{"formula": "HfSc₂N₃", "sg": "I4/mmm", "xc": "r²SCAN, quasi-harmonic to first order", "r²SCAN orientation-averaged coefficient of linear thermal expansion at 300 K [ppm/K]": 6.6, "mean αL (r²SCAN, 300–1000 K) [ppm/K]": 8.0, "mode-averaged Grüneisen parameter at 300 K calculated with the r²SCAN functional": 1.66, "r2SCAN thermal pressure coefficient at 300 K [MPa/K]": 4.62}
{"formula": "Nb₂CoO₆", "sg": "P4₂/mnm", "xc": "r²SCAN+U", "largest sphere-integrated spin magnetisation [Bohr magnetons]": 2.62, "energy of the lowest competing magnetic order relative to the lowest altermagnetic order [meV per magnetic atom]": -3.6}
{"formula": "CuP2", "sg": "P21/c", "xc": "DFT-r2SCAN", "lowest zone-center optical phonon frequency (negative if imaginary) [cm-1]": 88.11, "average lattice thermal conductivity at 300 K [W/(m·K)]": 2.879, "isotropic average of the lattice thermal conductivity tensor at 300 K in the absence of isotopic disorder [W/(m·K)]": 2.887, "experimental value": "thermal conductivity 4.66 W/(m K) (single crystal, in the basal plane, 300 K, less the electrons' part, steady-state comparative method)"}
{"formula": "La2Te", "sg": "I4/mmm", "xc": "linear response in r²SCAN", "r2SCAN electron-phonon coupling strength": 0.69}
{"formula": "In₂AuCuS₄", "sg": "Fmm2", "xc": "DFT-r2SCAN", "conduction-band Fröhlich electron–phonon coupling constant": 0.569, "polaron binding energy E_pol (electron) [meV]": 13, "polaronic electron mass [m_e]": 0.24, "valence-band Fröhlich constant": 1.63, "hole polaron stabilization energy [meV]": 38, "hole polaron effective mass [m_e]": 2.4}
{"formula": "Mo₃InLiO₈", "sg": "P3m1", "case": "H interstitial (Hᵢ), in the growth that favours it most", "xc": "r²SCAN with HSE06 band edges", "formation energy (EF = Eg/2) [eV]": 1.02}
{"formula": "NbS", "sg": "P-6m2", "case": "+1% biaxial strain in the (10-10) plane", "xc": "BEEF-vdW", "near-Fermi-level density of states (DOS, window half-width ≈ 0.2 eV) [states/eV per atom]": 0.665, "⟨vF⟩ [10⁵ m/s]": 5.412, "strain-induced change in total energy [meV atom⁻¹]": 3.168, "average in-plane normal stress (+ tensile, − compressive) [GPa]": 3.319}
{"formula": "chalcopyrite GaCuS₂", "case": "-3% uniaxial strain along [110], other dimensions held", "xc": "DFT-HSE06", "average distance from each atom to its closest neighbor [angstrom]": 2.277, "d_min(Ga–first shell) [angstrom]": 2.272, "maximum distance from Ga to its first-shell neighbors [angstrom]": 2.280}
{"formula": "Pt₃Rh₃Nb₂", "sg": "Pmmm", "xc": "DFT-r2SCAN", "plasma frequency [eV]": 3.70, "root-mean-square Fermi velocity [×10⁵ m/s]": 3.88, "product of resistivity and mean free path [×10⁻¹⁶ Ω m²]": 16.7, "lowest free-carrier plasma energy [eV]": 3.42, "maximum plasma energy ħω_p [eV]": 3.89, "ρλ along the most favorable axis [×10⁻¹⁶ Ω m²]": 15.4}
{"formula": "BiAg₂Ca₅ (001) surface", "sg": "I4/mcm", "xc": "DFT-r2SCAN", "surface energy per unit area [J/m^2]": 0.5}
{"formula": "SnHfNi₂O₆", "sg": "R3", "case": "at 300 K", "xc": "r²SCAN+U", "median mean free path Λ of thermal energy carriers [nm]": 140, "median phonon group velocity (heat-carrying modes) [km/s]": 3.2, "median lifetime of heat-carrying phonons [ps]": 29}
{"formula": "Sc₆SiTe₃S₂", "sg": "C2/m", "xc": "DFT-r2SCAN", "ρλ along the worst axis [×10⁻¹⁶ Ω m²]": 55.3}